Calculated properties

| Formula | Symmetry | Case | Functional | Remark | Result | observed |
|---|---|---|---|---|---|---|
| Ge3MoN3 | P-3m1, No. 164 | - | r2SCAN meta-GGA | - | density 6.31 g/cm³; cohesive energy 4.69 eV/atom; states at Fermi level 0.115 per eV per atom | - |
| Mg3Te2Se | Cc, No. 9 | Li on the Mg site (Li_Mg), site 4a at 0 0.07 0 | r2SCAN+rVV10 with HSE06 band edges | further charges may be stable | zero phonon line (electron capture at charge 0) 2.33 eV; relaxation energy (electron capture at charge 0) 0.62 eV; mean phonon energy (electron capture at charge 0) 23 meV; lower bound on the Huang Rhys factor (electron capture at charge 0) 26.9; classical barrier to nonradiative capture (electron capture at charge 0) 1.16 eV; emission peak if radiative (electron capture at charge 0) 1.70 eV | - |
| InAl3N4 (001) surface | Cm, No. 8 | outermost layer In, subsurface N | r2SCAN meta-GGA | - | work function 4.3 eV | - |
| BiPO4 | I41/amd | - | r2SCAN meta-GGA | - | volume 13 Å³ per atom | BiPO4 (P21/m): volume = 13.44 Å³/atom (diffraction) |
| BaGeRuO6 | P312, No. 149 | - | r2SCAN meta-GGA | - | energy above hull 55 meV/atom; cohesive energy 5.04 eV/atom; density 5.21 g/cm³ | - |
| SrCa2(OH)F5 | R-3m | - | r2SCAN+U, scaled to measurement | - | energy of Mn²⁺'s emission from r2SCAN+U 2.39 eV | - |
| K2Ca2Ge2O7 | P-31m, No. 162 | - | r2SCAN meta-GGA | - | mean electron mass 0.46 electron masses | - |
| CaPt3Si | I4mm, No. 107 | - | r2SCAN meta-GGA | - | reflectance (450 nm) 54 %; reflectance (550 nm) 58 %; reflectance (633 nm) 60 %; reflectance (650 nm) 61 % | - |
| CsNa8B21O36 | I-4 | Ba on Cs's site | r2SCAN with HSE06 band edges | - | zero phonon line (hole capture at charge 0) 5.31 eV; relaxation energy (hole capture at charge 0) 0.74 eV; mean phonon energy (hole capture at charge 0) 75 meV; classical barrier to nonradiative capture (hole capture at charge 0) 7.02 eV; emission peak if radiative (hole capture at charge 0) 4.57 eV; emission width at 300 K (hole capture at charge 0) 0.59 eV | - |
| amorphous InGaZnO4 | - | - | r2SCAN+rVV10 | a learned potential made the glass | Cahill-Pohl minimum thermal conductivity at 300 K 0.94 W/(m K); Cahill-Pohl minimum thermal conductivity at high temperature 1.1 W/(m K); longitudinal speed of sound 5.06 km/s; transverse speed of sound 2.54 km/s | - |
| α-Co2Si | - | - | r2SCAN meta-GGA | metallic, and in good metals electrons carry most of the heat | bulk over shear modulus 2.01; longitudinal sound speed 7.14 km/s; transverse sound speed 3.90 km/s; mean sound speed 4.35 km/s; Debye temperature 593 K; minimum lattice thermal conductivity 1.7 W/(m K) | - |
| BiGaTeO6 | P312, No. 149 | at 300 K | r2SCAN meta-GGA | - | frequency below which heat is carried (50%) 64 cm-1; frequency below which heat is carried (90%) 278 cm-1 | - |